DFT results

| Crystal | Symmetry | Case | measured | Theory | Remark | Result |
|---|---|---|---|---|---|---|
| (010) Ir1 Ni5 surface | No. 38 | 7.6 Å film | - | DFT (LDA) | - | vacuum work function 4.5 eV |
| cubic perovskite potassium tantalate | - | +1.5% biaxial strain in the (110) plane | unstrained KTaO3 (Pm-3m): volume = 12.69 Å³/atom (298 K, diffraction) | WC | - | volume per atom 13 Å³/atom |
| Ba1 Cu1 S3 V1 | No. 63 | - | - | r2SCAN with spin–orbit coupling | - | Cu orbital magnetic moment (spin quantization axis along b) 0.003 μB; V orbital magnetic moment (spin quantization axis along b) -0.032 μB; mL(Cu) with spins along the c direction 0.007 μB; mL(V) with spins along the c direction -0.036 μB |
| zinc cyanamide (ZnCN2) | No. 166 | - | - | DFT-r2SCAN | - | heat of formation -0.1 eV per atom |
| Na3YSi6O15 | C2/m | - | - | DFT-r2SCAN | - | volume per atom 13 Å³/atom |
| Ag2 S1 Se1 Sr1 | No. 108 | - | - | r2SCAN+rVV10 | has imaginary modes; without LO-TO splitting | highest-frequency Γ mode without LO–TO splitting 222 cm⁻¹ |
| F1 Na3 O9 Si3 Sn1 | No. 12 | free carriers (electrons) | - | r2SCAN with spin–orbit coupling | - | absolute Seebeck coefficient S(T = 300 K) at doping level N = 1e+18 cm⁻³ -411 μV K⁻¹; absolute Seebeck coefficient S(T = 300 K) at doping level N = 1e+19 cm⁻³ -219 μV K⁻¹; absolute Seebeck coefficient S(T = 300 K) at doping level N = 1e+20 cm⁻³ -72 μV K⁻¹ |
| CaScB4 | P6/mmm | - | - | DFT-r2SCAN | - | computed E_gap 0.0 eV |
| In3 O10 W2 | No. 23 | - | - | DFT-r2SCAN | - | computed E_gap 1.9 eV |
| AuAsO4 | C2/c | N on O's site, site 8f at 0.02 0.23 0.07 | - | r2SCAN with HSE06 band edges | - | emission FWHM at room temperature for hole capture in charge state -1 0.62 eV |
| La1 S3 Sb1 | No. 62 | - | - | DFT-r2SCAN | - | effective mass of electrons 0.64 m0 |
| In2 N1 Ti6 | No. 139 | - | - | DFT-r2SCAN | - | volumetric mass density 6.06 g/cm³; formation energy ΔEcp relative to the most competing phases 39 meV atom⁻¹; energy of cohesion 4.80 eV per atom; D(EF) 0.54 per eV per atom |
| ScSeS | P-1 | - | - | DFT-r2SCAN | - | elastic constant C11 98.2 GPa; elastic constant C12 25.6 GPa; elastic constant C13 38.1 GPa; elastic constant C22 131 GPa; elastic constant C23 30.4 GPa; elastic constant C33 110 GPa |
| Sc4SbTe4 | C2/m | - | - | the RPA on formation and cohesion (on r2SCAN's orbitals) | - | cohesive energy E_coh from ACFDT-RPA 4.36 eV per atom; formation energy E_f at the RPA level -1.32 eV per atom |
| monoclinic gallium oxide | - | nearest-neighbor N_O–Zn_Ga pair | - | PBE0 | N_O–Zn_Ga(+1) is lower with its parts further apart; N_O–Zn_Ga(+1) has rearranged away from the named sites; the host may rearrange around N_O–Zn_Ga(+1) | double donor level (+2/+1) above Ev 1.83 eV; donor level (+1/0) above Ev 2.13 eV |
| F3 O4 P1 Sn3 | No. 146 | - | - | DFT-r2SCAN | - | phonon frequency ω of the mode with the highest Raman intensity 96 cm⁻¹; percentage of the total Raman spectral area in the strongest line 18; scattering efficiency of the strongest Raman line 89 ×10⁻⁹ per cm per sr; Raman efficiency (total) 490 ×10⁻⁹ per cm per sr; average electronic dielectric constant 3.38 |